First-principles data

r2SCAN gives rock salt scandium monocarbide a volume of 12.8 Å3/atom.
HSE06 gives Mg₂Si₅N₈ [Cc] an optical permittivity ε_opt of 3.82, a refraction index of 1.95, an optical birefringence of 0.037, a below-bandgap Fresnel reflectance of 0.104 and an electronic polarizability α_e of 19.5 Å³ per formula unit.
r2SCAN gives Sr2RhGe2 [C2/m] a real part of the dielectric constant at a wavelength of 633 nm of 2.5 and an Im(ε) at 633 nm of 14.
r2SCAN gives Pt9Sn2Ge [P4/mmm] a density of electronic states at ε_F of 0.32 per eV per atom.
r2SCAN+rVV10 predicts that Ba₂SnS₄ [P2₁/c] has an n-type DOS effective mass of 0.50 m_e, a conduction-band effective DOS at room temperature of 8.9e+18 cm^-3, an energy separation between the two lowest conduction bands of 0.27 eV, a valence-band hole effective mass of 3.9 m_e, a valence band DOS mass of 5.4 m_e and a valence band effective density of states N_v at room temperature of 3.1e+20 cm^-3.
r2SCAN+SOC gives La₂Fe₉Al [Cmmm] a MAE density of 1.12 MJ/m³, a magnetic anisotropy energy (MAE) of 0.15 meV per magnetic atom, a μ₀H_K of 2.2 T, a hardness parameter κ of 0.94, an upper limit of the energy product of 320 kJ/m³ and a spin-only saturation magnetization μ₀M_s of 1.27 T.
PBE+U predicts that RbV₄O₉ [Ama2] has a largest local magnetic moment (spin contribution) of 1.820 μ_B.
r2SCAN+U predicts that Sr2ZrVO6 [P-1] has an n-type DOS effective mass of 3.7 m_e, a conduction-band effective DOS at room temperature of 1.8e+20 cm^-3, an energy separation to the next conduction band of the same spin of 0.03 eV, a valence-band hole effective mass of 23 m_e, a valence band DOS mass of 16 m_e and a valence band effective density of states N_v at room temperature of 1.6e+21 cm^-3.
r2SCAN+rVV10 gives amorphous Ge₃₀As₅Se₆₅ (remark: a learned potential made the glass) a constant-volume specific heat (harmonic approximation, 100 K) of 0.216 J/(g K), a constant-volume specific heat (harmonic approximation, 150 K) of 0.262 J/(g K), a constant-volume specific heat (harmonic approximation, 200 K) of 0.285 J/(g K), a constant-volume specific heat (harmonic approximation, 250 K) of 0.298 J/(g K), a constant-volume specific heat (harmonic approximation, 300 K) of 0.306 J/(g K) and a constant-volume specific heat (harmonic approximation, 400 K) of 0.313 J/(g K).
HSE06 gives Cu_Fe in Y₂FeZnC [P4/mmm] (1 out of 6) a substitutional energy of -0.40 eV.
r2SCAN gives a random mixed crystal of AlₓMo₁₋ₓN (x = 0.875) [P6₃mc] an alloy mixing energy E_mix of 107.2 meV per atom, a regular solution parameter Ω of 1.960 eV per shared site, a net spin moment m_s of 0.03 Bohr magnetons per atom, a ρ of 3.83 g/cm3 and a relative excess volume V^E/V_Vegard of 1.6 %.
Boltzmann equation in the hybrid HSE06, with Fe's mass set to 300 predicts that FeGa3 [P42/mnm] (temperature: 300, mass of: Fe, mass: 300.0) has a coherence fraction κ_C/κ_L at room temperature (HSE06 phonon BTE, one element's mass changed) of 3.77 %, a relative contribution of four-phonon processes to the scattering of heat-carrying modes at room temperature, from the HSE06 Boltzmann transport equation with the atomic mass of one element modified of 3.5 %, a 50% heat accumulation mean free path Λ_50 at room temperature from the Boltzmann transport equation (HSE06, mass substitution on one element) of 53.4 nm, a lattice thermal conductivity along the a axis at room temperature from the Boltzmann transport equation using HSE06, with the mass of one element altered of 5.96 W m-1 K-1, a κ_L along b at room temperature (BTE, HSE06, one element's mass modified) of 5.96 W m-1 K-1 and a c-axis lattice thermal conductivity κ_l at room temperature from Boltzmann transport with the HSE06 hybrid functional and a modified mass for one element of 4.89 W m-1 K-1.
HSE06+SOC gives holes in niobium iron antimonide [F-43m] a maximum PF/τ at room temperature of 32 ×10¹⁰ W/(m K² s), a maximum PF/τ at 600 K of 84 ×10¹⁰ W/(m K² s) and a maximum PF/τ at 900 K of 130 ×10¹⁰ W/(m K² s).
r2SCAN predicts that Ca2Rh3IrSn4 [P-4m2] has a PDOS(E_F) of calcium 3d orbitals per eV per atom of Ca of 0.34, a PDOS(E_F) of rhodium 4d orbitals per eV per atom of Rh of 0.52, a PDOS(E_F) of iridium 5d orbitals per eV per atom of Ir of 0.36, a PDOS(E_F) of tin 5s orbitals per eV per atom of Sn of 0.046 and a PDOS(E_F) of tin 5p orbitals per eV per atom of Sn of 0.43.
r2SCAN+rVV10 gives BiIn₂S₄ [Imma] a calculated bandgap energy of 0.00 eV.
r2SCAN predicts that Hf4C2S [R-3m] has an interband ε_2 at 3 eV of 9.9 and an interband ε_2 at 5 eV of 9.1.
PET-OMAD-S+D3(BJ) (machine-learned potential) gives Ga₆Se₅S [P3m1] ([1-100] axis strained uniaxially by +0.8%) a softest optical mode frequency at q = 0 (negative if unstable) of 20.36 cm^-1.
r2SCAN+rVV10, corrected for spin-orbit coupling gives TaMn2 [P63/mmc] a formation energy from the elements of -0.12 eV per atom. Measurements on it find a formation enthalpy of -0.1503 eV/atom (C14 Laves, MgZn2-type, high-temperature direct synthesis calorimetry).
r2SCAN gives SrCaB2O5 [Pbca] an electron band mass of 0.54 m_e.
r2SCAN+SOC gives MoCoNi₆ [Amm2] a hardness parameter κ of 1.17, an upper limit of the energy product of 24 kJ/m³ and a spin-only saturation magnetization μ₀M_s of 0.35 T.
r2SCAN+rVV10 gives cubic PbS(100)/orthorhombic InI(010) a work of separation W_sep of 0.38 J/m^2, a smallest cross-interface atomic separation of 3.29 angstrom and an interfacial dipole energy of -0.09 eV.
r2SCAN predicts that Zr₂Ti₃Ge₄ [P2₁/c] has a closest Ti–Ge contact distance of 2.54 angstrom and a closest Zr–Ge contact distance of 2.75 angstrom.
r2SCAN predicts that BaMg₂Ag₂Sn₂ [R-3m] has a compression modulus of 47 GPa.
r2SCAN+rVV10 gives Y₆GeSe₄ [Cmcm] a formation energy from the elements of -1.71 eV per atom.
r2SCAN+rVV10 predicts that Tl₂Cu₂PuTe₄ [C2/m] has an abs(m_spin) on Pu (SOC) of 4.52 μ_B.
r2SCAN gives Si substituting for Ga in Ca2Mg3Ga [R-3m] (12.5% Si) a DOS within ~0.4 eV of E_F of 0.573 states/eV per atom.
PET-OMAD-S (machine-learned potential) gives CsGeSbI₆ [P312] a volume of 48.3 Å3/atom.
r2SCAN gives ordered Zr₀.₅Ti₀.₅O₂ [P1] (remark: without LO-TO splitting) a highest-frequency Γ mode without LO–TO splitting of 799 cm^-1. Experimentally, Zr0.5Ti0.5O2 (zirconium titanate, Zr/Ti disordered, Pbcn) has a highest zone-centre phonon of 790 cm⁻¹ (powder, Raman spectroscopy).
r2SCAN predicts that a nearest-neighbor V_O–Hf_Ge pair in quartz-type germania has a metastable E(2+/+) - E_VBM of 2.68 eV and a metastable E(+/0) - E_VBM of 2.13 eV.
r2SCAN predicts that BaNb₂O₄ [Pbcm] has a compression modulus of 153 GPa.
HSE06+SOC predicts that holes in Cd3BeTe4 [I-42m] has a S (300 K, doping 1e+18 cm⁻³) of 442 μV K⁻¹, a S (300 K, doping 1e+19 cm⁻³) of 259 μV K⁻¹, a S (300 K, doping 1e+20 cm⁻³) of 110 μV K⁻¹ and a S (300 K, doping 1e+21 cm⁻³) of 30 μV K⁻¹.
vdW-DF3-opt2 predicts that Na₂CsNbO₄ [I-42m] (biaxially strained by -1% in the (001) plane) (remark: without LO-TO splitting) has a highest-frequency Γ mode without LO–TO splitting of 792 cm^-1.